C6H7ClN2O2 (space group P-1)
functional: r2SCAN+rVV10 shifted to the HSE06 gap
absorption threshold for vertical transitions at α = 1 μm⁻¹: 4.12 eV
theoretical E_onset − Eg: 0.11 eV
absorption threshold for vertical transitions at α = 10 μm⁻¹: 4.15 eV
α at 589 nm (direct transitions only): 0.00 per μm
ideal solar cell efficiency η (thickness L = 0.5 μm, direct absorption): 0.0 %

ZrCo2B2 (space group P2_1/m)
functional: r2SCAN
formation energy per atom: -0.52 eV atom⁻¹

C20H20I2N8 (space group P-1)
functional: r2SCAN+rVV10
electron effective mass at 15° from the a axis: 18 m₀
electron effective mass m* along a direction tilted 15° from the reciprocal axis b*: 47 m₀

BiZn2ScO6 (space group R3), at a temperature of 300 K
functional: r2SCAN
lattice thermal conductivity along the a axis within a single 100 nm grain: 2.3 W/m·K
phonon thermal conductivity in the b direction inside one 100 nm grain: 2.3 W/m·K
lattice thermal conductivity κL of an individual 100 nm crystallite along the c axis: 2.4 W/m·K

KAs4O6Cl (space group P6/mmm)
functional: r2SCAN
V/N: 17.8 A^3/atom
measured: volume = 17.68 Å³/atom (diffraction)

NaLiB2N2H10 (space group P-1), boron vacancy (V_B), chemical potentials from equilibrium with the compound's decomposition products, position 2i, (x, y, z) = (0.36, 0.69, 0.7)
functional: r2SCAN with HSE06 band edges
defect formation energy with EF halfway between the VBM and CBM: -0.09 eV

CsRbHCl (space group R3m), +1.6% biaxial strain parallel to (0001), zero out-of-plane strain
functional: LDA
theoretical lowest direct bandgap: 3.337 eV

GdPt3 (space group Pm-3m)
functional: r2SCAN
N_5d(EF) of Gd in states/(eV·Gd atom): 0.25
N_4f(EF) of Gd in states/(eV·Gd atom): 0.010
N_5d(EF) of Pt in states/(eV·Pt atom): 0.72

AgCuZrS3 (space group Cmcm)
functional: r2SCAN
energy above hull (E_hull): 31 meV/atom
cohesion energy: 4.52 eV atom⁻¹
density: 5.33 g cm⁻³

Cs2EuBr2Cl2 (space group I4/mmm)
functional: r2SCAN+rVV10
mean atoms-in-molecules (AIM) charge on Cs: 0.87 e
mean atoms-in-molecules (AIM) charge on Eu: 1.54 e
mean atoms-in-molecules (AIM) charge on Br: -0.82 e
mean atoms-in-molecules (AIM) charge on Cl: -0.82 e

SrScCu10 (space group Pmmm)
functional: r2SCAN
occupation n_3d per Sc atom: 1.8
occupied Sc 3d band centre relative to EF: -2.34 eV
occupation n_3d per Cu atom: 9.8
occupied Cu 3d band centre relative to EF: -3.15 eV

Sc4SnSbN2 (space group P-6m2)
functional: r2SCAN
reflectance at a wavelength of 450 nm: 48 %
reflectance at a wavelength of 550 nm: 53 %
reflectance at a wavelength of 633 nm: 55 %
reflectance at a wavelength of 650 nm: 56 %

VAu4 (space group I4/m)
functional: MACE-MPA-0 (machine-learned potential)
remark: not the ground state
formation energy per atom: 0.02 eV atom⁻¹

Na4MgGe2Se6 (space group C2)
functional: r2SCAN shifted to the HSE06 gap
n(0): 2.31
electronic dielectric constant: 5.32
index of refraction at 589 nm: 2.46
long-wavelength birefringence: 0.137
Δn at 589 nm: 0.137
constringence: 9.8

Sc6Se5 (space group C2/m)
functional: r2SCAN
minimum over directions of the phonon-limited resistivity ρ at 300 K (r2SCAN, with SOC correction if any): 108.43 uOhm cm

KCuSe (space group P6_3/mmc)
functional: r2SCAN
electronic dielectric constant: 6.57
ε_ion: 2.98
optical refractive index: 2.56
birefringence Δn: 0.896
normal-incidence reflectance below the band gap: 0.192
electronic polarisability: 11.2 Å³ per formula unit